## rock-salt HfN (Fm-3m)
LDA results
cell volume per atom: 11.2 Å^3/atom
experiment: volume = 11.53 Å³/atom (diffraction)

## a-SiN$_{1.333}$, substitutional tungsten impurity at the silicon site ($\mathrm{W_{Si}}$), arithmetic mean over sites
HSE06 results
remark: this method failed its lab check in oxides; a learned potential made the glass
transition level (-/+) above E$_{v}$: 2.31 eV
transition level (-/+) below E$_{c}$: 1.90 eV

## C$_{10}$H$_{16}$MnO$_{9}$S (P2$_{1}$)
r²SCAN+rVV10 results
effective mass of electrons: 5.80 m_0

## Pd$_{5}$Ag$_{6}$ (C2/m)
r2SCAN results
cell volume per atom: 16.7 Å^3/atom

## RbZn4P3 (P4/mmm), at 300 K
r2SCAN results
median heat-carrier speed in the least thermally conductive direction: 1.5 km/s
median phonon lifetime (heat-carrying modes, minimum-κ direction): 14 ps

## Rb$_{2}$Pd$_{3}$Se$_{4}$ (Fddd), interstitial hydrogen atom ($\mathrm{H_{i}}$), under the most favorable growth conditions for the defect
r²SCAN+rVV10 with HSE06 band edges results
E$_{f}$(q = +1, E$_{F}$ = E$_{VBM}$): 1.01 eV
E$_{f}$(q = 0, E$_{F}$ = E$_{VBM}$): 1.91 eV
E$_{f}$(q = -1, E$_{F}$ = E$_{VBM}$): 3.76 eV

## Zn$_{12}$InAl$_{6}$ (R$\bar{3}$m)
r2SCAN results
ε$_{2}$^inter(0.5 eV): 232
ε$_{2}$^inter(0.75 eV): 155
ε$_{2}$^inter(1 eV): 95
ε$_{2}$^inter(1.25 eV): 65
ε$_{2}$^inter(1.5 eV): 48
ε$_{2}$^inter(2 eV): 25

## delafossite AuAlO$_{2}$ (R$\bar{3}$m)
r2SCAN results
shear modulus μ: 78 GPa
elastic modulus (E): 205 GPa

## Sc$_{3}$FeC$_{4}$ (Immm)
r2SCAN results
rms vibrational amplitude of scandium along a single axis at T = 298 K: 0.059 Å
rms vibrational amplitude of iron along a single axis at T = 298 K: 0.058 Å
rms vibrational amplitude of carbon along a single axis at T = 298 K: 0.065 Å

## CaGa2P2 (P63/mmc), holes
HSE06+SOC results
absolute Seebeck coefficient S(T = 300 K) at doping level N = 1e+18 cm⁻³: 312 uV/K
absolute Seebeck coefficient S(T = 300 K) at doping level N = 1e+19 cm⁻³: 136 uV/K
absolute Seebeck coefficient S(T = 300 K) at doping level N = 1e+20 cm⁻³: 38 uV/K

## Sr$_{2}$PbSnO$_{6}$ (P2$_{1}$/c)
rev-vdW-DF2 results
m$_{h}$* (harmonic average over directions): 2.123 m_0

## Mn on amorphous HfSiO4
r²SCAN with HSE06 band edges results
remark: a learned potential made the glass; doubtful
barrier height Φ$_{Bp}$: 4.384 eV

## MgY$_{2}$Sc (P4/mmm)
optPBE-vdW results
remark: without LO-TO splitting
ω$_{max}$(Γ): 208 1/cm

## B$_{3}$NO$_{6}$ (C2)
DD-RSH-CAM results
theoretical smallest vertical gap relative to the band gap E$_{g}$, both from DD-RSH-CAM: 0.00 eV

## Ba$_{5}$(BO$_{3}$)$_{3}$F (Pnma)
r2SCAN results
B/G ratio: 2.38
longitudinal sound velocity v$_{L}$: 4.20 km/s
transverse sound velocity: 2.18 km/s
mean sound velocity v$_{m}$: 2.44 km/s
T$_{D}$: 287 K
κ$_{L}$,min: 0.74 W/m-K

## Cs$_{3}$Cu$_{3}$P$_{2}$ (R$\bar{3}$m)
r²SCAN+rVV10 results
density of states effective mass for electrons: 0.92 m_0
effective density of states at the conduction band edge at 300 K: 2.2e+19 cm^-3
energy separation between the two lowest conduction bands: 0.00 eV
hole effective mass: 1.3 m_0
density-of-states mass m$_{d}$* for holes: 2.8 m_0
valence band effective density of states N$_{v}$ at 300 K: 1.2e+20 cm^-3

## Cs$_{2}$Fe(SO$_{4}$)$_{2}$·2H$_{2}$O (P$\bar{1}$)
r²SCAN+U results
total magnetic moment per atom: 0.00 μ_B/atom

## NbMn$_{4}$In (F$\bar{4}$3m)
r2SCAN results
mean Bader atomic volume of niobium: 16.5 Å3
mean Bader atomic volume of manganese: 13.5 Å3
mean Bader atomic volume of indium: 18.3 Å3

## hexagonal-diamond germanium, substitutional phosphorus impurity ($\mathrm{P_{Ge}}$), under the most favorable growth conditions for the defect
r²SCAN with HSE06 band edges results
remark: further charges may be stable
E$_{f}$(q = +1, E$_{F}$ = E$_{VBM}$): 0.34 eV
E$_{f}$(q = 0, E$_{F}$ = E$_{VBM}$): 0.72 eV
E$_{f}$(q = -1, E$_{F}$ = E$_{VBM}$): 1.88 eV

## Al$_{4}$PAsBiSb (Pm)
r2SCAN results
cell volume per atom: 25.9 Å^3/atom

## Sc3CuAu2Zn3 (P-62m)
r2SCAN results
bulk modulus: 107 GPa

## La$_{2}$Mg$_{3}$Zn$_{2}$ (C2/m)
r2SCAN results
400–700 nm absorption cross section per volume of a sphere in water in the small-particle limit: 19 μm²/μm³
700–1350 nm absorption cross section per volume of a sphere in water in the small-particle limit: 4.4 μm²/μm³

## ScAu$_{4}$Si$_{2}$ (Cmmm)
r2SCAN results
avg. Bader charge (Sc): 1.68 e
avg. Bader charge (Au): -0.70 e
avg. Bader charge (Si): 0.56 e

## LiYSe$_{2}$ (R$\bar{3}$m)
r²SCAN shifted to the HSE06 gap results
n(E ⊥ c) at 589 nm: 2.64
n$_{c}$(589 nm): 2.51

## Cs$_{2}$AuAs (Cmcm)
GW (G0W0 from PBEsol) results
theoretical VBM–CBM gap: 1.57 eV

## ScRhIrZn (Pmmm)
r2SCAN results
Zn 3d orbital occupancy per atom: 10
centroid of the occupied Zn 3d PDOS (E$_{F}$ = 0): -6.82 eV

## LaIn$_{2}$BiTe$_{4}$ (P2/m), (001) plane strained biaxially by +3.6%
LDA results
remark: without LO-TO splitting
ω$_{max}$(Γ): 130 1/cm

## ZnHfN2 (P3m1), electrons
r²SCAN+SOC results
(S²σ/τ)_max at T = 300 K: 57 ×10¹⁰ W/(m K² s)
(S²σ/τ)_max at T = 600 K: 100 ×10¹⁰ W/(m K² s)
(S²σ/τ)_max at T = 900 K: 130 ×10¹⁰ W/(m K² s)

## VMnNi6 (P4/mmm)
r²SCAN+SOC results
spin magnetisation: 0.69 T

## YZrIr (Pnma)
r2SCAN results
ΔH$_{f}$: -0.83 eV atom⁻¹

## tetragonal AgInS$_{2}$ (110)/cubic InSb (110)
r²SCAN+rVV10 results
interface separation energy: 0.568 J m⁻²
shortest interatomic distance across the interface: 2.54 Å
dipole-induced potential shift at the interface: 0.537 eV

## ScFe$_{4}$Ru (F$\bar{4}$3m)
r2SCAN results
remark: metallic, and in good metals electrons carry most of the heat
B/G ratio: 1.97
longitudinal sound velocity v$_{L}$: 6.24 km/s
transverse sound velocity: 3.43 km/s
mean sound velocity v$_{m}$: 3.83 km/s
T$_{D}$: 477 K
κ$_{L}$,min: 1.3 W/m-K